| formula | symmetry | case | method | remark | mean atomic volume [Å^3/atom] | measured |
|---|---|---|---|---|---|---|
| V₄Ni₂ZnB₄ | Immm | - | DFT (r2SCAN) | - | 9.7 | - |
| Ba2PI | R-3m | - | r²SCAN+rVV10 | - | 40.0 | - |
| CoSO4·H2O | C2/c | - | DFT (r2SCAN) | - | 9.8 | volume = 9.86 Å³/atom (diffraction) |
| BaAgAs | P63/mmc | - | DFT (r2SCAN) | - | 27.8 | volume = 27.32 Å³/atom (diffraction) |
| B2 TiRu | Pm-3m | - | DFT (r2SCAN) | - | 14.4 | volume = 14.47 Å³/atom (diffraction) |
| Cs₂TlNbSe₄ | I-42m | - | r²SCAN+rVV10 | - | 36.0 | - |
| CsCl-type MgAg | - | biaxial ε_∥ = +1.5%, (001) plane | PBE+D3(BJ) | doubtful: the k-mesh, or the interpolation on it, may be too coarse | 17.6 | unstrained MgAg (Pm-3m): volume = 18.16 Å³/atom (diffraction) |
| TmPt₄Al | I4/mmm | - | DFT (PBEsol) | - | 15.7 | - |
| TiFeSb | P4/nmm | spin-unpolarized | r²SCAN+rVV10 | - | 16.3 | - |
| NiMn₂Cr₂Se₆ | C2/m | - | DFT (r2SCAN) | - | 19.8 | - |
| Cs₃Mn₄Fe₂Sb₆ | C2/m | - | DFT (r2SCAN) | - | 31.3 | - |
| Li₄Sr₃Ge₂N₆ | C2/m | - | DFT (r2SCAN) | - | 13.1 | volume = 12.94 Å³/atom (diffraction) |